Simulation summary

Task: estimate the r²SCAN+rVV10 result for TlGeI2Cl (Cc).
Answer: cell volume per atom 35.6 A^3/atom

Task: estimate the r²SCAN+rVV10 result for RbHgScSe3 (Cmcm).
Answer: cell volume per atom 27.5 A^3/atom

Q: What does GGA-PBE give for Cl4K3Rb (Pm-3m)?
A: The cell volume per atom is 34.1 A^3/atom.

When I3RbTi (P63cm) is measured, the volume is 38.58 Å³/atom (diffraction).
Task: estimate the r²SCAN+rVV10 result for I3RbTi (Pnma).
Answer: cell volume per atom 37.9 A^3/atom

Task: estimate the r²SCAN result for CaGeS2 (P21/m).
Answer: cell volume per atom 26.3 A^3/atom

Experiment gives HoS (Fm-3m) a volume of 20.10 Å³/atom (diffraction).
Q: What does GGA-PBE give for HoS (Fm-3m)?
A: The cell volume per atom is 20.7 A^3/atom.

In experiments on PtSn (P63/mmc) at ambient pressure, the volume is 19.81 Å³/atom (diffraction).
Q: What does GGA-PBEsol give for hexagonal PtSn (at 2 GPa)?
A: The cell volume per atom is 19.8 A^3/atom.

Q: What does GGA-PBE give for GeMgNa2 (Cmcm)?
A: The cell volume per atom is 26.8 A^3/atom.

Q: What does r²SCAN+rVV10 give for BiBrO2Pd (Cmcm)?
A: The cell volume per atom is 18.2 A^3/atom.

Task: estimate the PET-MAD-S 1.6 (machine-learned potential) result for AlGaP2 (R3m).
Answer: cell volume per atom 20.4 A^3/atom

Q: What does PET-OMAD-S (machine-learned potential) give for AsIn4P3 (I-42m)?
A: The cell volume per atom is 26.1 A^3/atom.

Q: What does GGA-PBEsol give for Zr10AlPb6Sn (P-31m)?
A: The cell volume per atom is 21.9 A^3/atom.

Q: What does GGA-PBEsol give for CSbTi3 (Cmcm)?
A: The cell volume per atom is 14.9 A^3/atom.

Experiment gives GaF3 (R-3c) a volume of 11.77 Å³/atom (293 K, diffraction).
Task: estimate the PET-OMAD-S (machine-learned potential) result for GaF3 (R-3c).
Answer: cell volume per atom 11.8 A^3/atom

As measured, VH2 (Fm-3m) has a volume of 6.49 Å³/atom (diffraction).
Task: estimate the r²SCAN result for vanadium dihydride (I4/mmm).
Answer: cell volume per atom 6.6 A^3/atom

Q: What does DFT-LDA give for AlCTi2 MAX phase (P63/mmc) (+1% biaxial strain in the (0001) plane)?
A: The cell volume per atom is 13.5 A^3/atom.